Computed values

## InAsS3 in C2/m
HSE06+D3(BJ) results
remark: without LO-TO splitting
highest phonon wavenumber at q = 0 (without LO–TO splitting): 369 cm-1

## W4Ta3Ti in Immm
r2SCAN results
elastic constant C11: 351 GPa
elastic constant C12: 200 GPa
elastic constant C13: 178 GPa
elastic constant C22: 335 GPa
elastic constant C23: 183 GPa
elastic constant C33: 335 GPa

## C8H12ClCu in P-1
HSE06 results
computed minimum direct band gap: 5.26 eV
computed energy gap including spin-orbit interaction: 5.22 eV

## AgPt6Mn in P4/mmm
r2SCAN results
Fermi-level density of states: 0.81 per eV per atom

## c-Si, Pd(Si)–H(i)
HSE06 results
remark: shallow levels aren't counted
highest stable charge state: 1 e
min. stable charge state: -1 e

## Al2GaCa2 in C2/m
r2SCAN results
Fermi-level density of states: 0.36 per eV per atom

## Mg(0001)/BaF2(111)
r2SCAN+rVV10 results
remark: this method failed a lab check: a work of adhesion's change between two substrates
W_sep: 0.390 J/m2
min(W_sep, 2γ_metal): 0.387 J/m2
Young–Dupré contact angle: 115 deg

## Ni7Zr2 in C2/m
MACE-MPA-0 (machine-learned potential) results
average volume per atom: 13 Å³ per atom
experiment: volume = 12.76 Å³/atom (diffraction)

## ScKGeCl6 in P-31c
r2SCAN+rVV10 results
shortest Sc–Cl distance: 2.49 Å
shortest Ge–Cl distance: 2.65 Å
shortest K–Cl distance: 3.08 Å

## CrCa2N3 in P-1, free holes
HSE06 + spin-orbit coupling results
300 K Seebeck coefficient when doped to 1e+18 carriers per cubic centimeter: 678 μV/K
300 K Seebeck coefficient when doped to 1e+19 carriers per cubic centimeter: 481 μV/K
300 K Seebeck coefficient when doped to 1e+20 carriers per cubic centimeter: 288 μV/K
300 K Seebeck coefficient when doped to 1e+21 carriers per cubic centimeter: 120 μV/K

## Nb4SnBa6O18 in R-3m, Sn(Ba), site 6c at 0 0 0.09, in the growth that favours it most
r2SCAN with HSE06 band edges results
remark: further charges may be stable
formation energy with the Fermi level at midgap: 0.27 eV

## Sn2In6Cd2AsP9(011) surface in C2
r2SCAN+rVV10 results
remark: may be polar
E_surf: 0.9 J/m2

## Ga2Pd3Ni in Ibam
r2SCAN results
worst-axis ρ0λ: 10.8 ×10⁻¹⁶ Ω m²

## WSeTe in Pmmn
vdW-DF3-opt2 results
computed largest Eg near the Fermi energy: 0.828 eV
computed HOMO-LUMO gap: 0.828 eV

## K2B2S7 in P-1, Sr(K), 1 in 8
HSE06 results
substitution energy E_sub: -0.4 eV

## AgMg2GaTe4 in I-42m, Ni on Mg's site, in the growth that favours it most
r2SCAN+rVV10 with HSE06 band edges results
ΔEf(q = +2) with the Fermi energy at the VBM: 1.05 eV
ΔEf(q = +1) with the Fermi energy at the VBM: 0.55 eV
ΔEf(q = 0) with the Fermi energy at the VBM: 0.77 eV
ΔEf(q = -1) with the Fermi energy at the VBM: 2.10 eV
ΔEf(q = -2) with the Fermi energy at the VBM: 4.38 eV

## wurtzite BeO in P63mc
HSE06 results
average volume per atom: 7 Å³ per atom
experiment: volume = 6.90 Å³/atom (diffraction)

## Pd2SmSi2 in I4/mmm
r2SCAN results
E_f: -1.0 eV per atom

## TiTaN2 in P4/mmm
r2SCAN results
Fermi-level density of states: 0.42 per eV per atom

## Al24Ti7Li in P4/mmm
r2SCAN results
B0: 108 GPa

## V2W6Mo in P-3m1
r2SCAN results
lightness (L*): 79
a* value: 2
b*: 2
metric chroma C*ab: 2

## SrCa2SnBr8 in P2/m
r2SCAN+rVV10 results
E above hull: 35 meV per atom
cohesive energy: 3.74 eV per atom
calculated density: 3.78 g/cm^3
heat of formation with spin-orbit effects included: -1.922 eV per atom

## YInSc2Te2 in P4mm, -0.8% biaxial strain in the (001) plane
WC results
computed E_gap: 0.0 eV

## Mn11Mo2Ti6 in P-6m2
r2SCAN results
calculated density: 6.67 g/cm^3
cohesive energy: 4.04 eV per atom
density of states at the Fermi level: 0.69 per eV per atom